ε-Ti₂N in P4₂/mnm, tetragonal (-1.2% biaxial strain in the (100) plane) was studied in rVV10, where its V/N equals 12 Å³/atom. In the lab, unstrained Ti2N (P42/mnm) shows a volume of 12.37 Å³/atom (diffraction).
Within r²SCAN, Pd₃Se in Cmcm, orthorhombic is found to have a V/N of 17 Å³/atom.
RaCaI₄ in P2/c, monoclinic was studied in r²SCAN+rVV10, where its V/N equals 45 Å³/atom.
K₂PbHfSe₄ in P2/m, monoclinic was studied in LDA, where its V/N equals 27 Å³/atom.
Within Stillinger-Weber (force field), Cd4ZnSe5 in I-4 (-1.2% biaxial strain in the (001) plane) is found to have a V/N of 26 Å³/atom.
NiCoGe in I4mm, tetragonal was studied in LDA, where its V/N equals 11 Å³/atom.
Pb2Bi2Te4S in P-3m1 was studied in HSE06+D3, where its V/N equals 31 Å³/atom.
Within MS-B86bl, ScSiIO₆ in P312, trigonal is found to have a V/N of 11 Å³/atom.
Na₂AgCuTe₂ in P-6m2, hexagonal was studied in r²SCAN, where its V/N equals 25 Å³/atom.
Y₄Al in I4/m, tetragonal was studied in r²SCAN, where its V/N equals 30 Å³/atom.
YNiB₂ in Amm2, orthorhombic (+1.5% uniaxial strain along [100]) was studied in r²SCAN+rVV10, where its V/N equals 14 Å³/atom.
AuSbTe₄ in C2/m, monoclinic was studied in r²SCAN+rVV10, where its V/N equals 31 Å³/atom.
Within r²SCAN, DyAl3 in R-3m is found to have a V/N of 19 Å³/atom.
InGa₃Sb₃As in Cm, monoclinic was studied in GGA-PBEsol, where its V/N equals 28 Å³/atom.
PbTiH₄ in R-3m, rhombohedral was studied in vdW-DF-cx, where its V/N equals 11 Å³/atom.
Within r²SCAN+rVV10, Ag5Bi2Br12 in P-1 is found to have a V/N of 29 Å³/atom.
Hf₂NiN in Cmcm, orthorhombic was studied in r²SCAN, where its V/N equals 14 Å³/atom.
Within r²SCAN+rVV10, gamma-GeSe in P6₃mc, hexagonal is found to have a V/N of 24 Å³/atom. Experimentally, GeSe (Pnma) has a volume of 22.91 Å³/atom (diffraction).
CsTmZnTe3 in Cmcm was studied in vdW-DF2, where its V/N equals 39 Å³/atom. In experiments on it, the volume is 34.86 Å³/atom (153 K, diffraction).
Within r²SCAN+rVV10, LiCaN in P4₂/mmc, tetragonal is found to have a V/N of 15 Å³/atom.
Cr3Mo3Si2 in R32 (1 + 1 superlattice) was studied in r²SCAN, where its V/N equals 13 Å³/atom.
Within r²SCAN, BaSr₃Mg₂As₄ in Cm, monoclinic is found to have a V/N of 30 Å³/atom.
Heusler Rh₂CuSn was studied in r²SCAN, where its V/N equals 15 Å³/atom. Experimentally, it has a volume of 14.51 Å³/atom (diffraction).
Na₂LiBiO₄ in P2/c, monoclinic was studied in r²SCAN+rVV10, where its V/N equals 12 Å³/atom.
Within r²SCAN, ScRhCu2 in P42/mmc is found to have a V/N of 14 Å³/atom.
Within HISS, HfRh₃ in R-3m, rhombohedral is found to have a V/N of 15 Å³/atom. Experiment gives HfRh3 (Pm-3m) a volume of 14.96 Å³/atom (diffraction).
Within r²SCAN, MgIn(BO₃)₂ in R-3, rhombohedral is found to have a V/N of 10 Å³/atom.
CaWO4 in I41/a (-1.5% uniaxial strain along [001]) was studied in GGA-PBEsol, where its V/N equals 13 Å³/atom. As measured, unstrained CaWO4 (I41/a) has a volume of 13.03 Å³/atom (diffraction).
Mg₆Ag₂Zn in P-3m1, trigonal was studied in r²SCAN, where its V/N equals 19 Å³/atom.
Within r²SCAN+rVV10+SOC, GaAl3As2Sb2 in P3m1 is found to have a V/N of 26 Å³/atom.
Within SevenNet-l3i5 (machine-learned potential), BaCaBO₃F in P-6, hexagonal is found to have a V/N of 15 Å³/atom.
SrAuScSe₃ in C2/m, monoclinic was studied in r²SCAN, where its V/N equals 24 Å³/atom.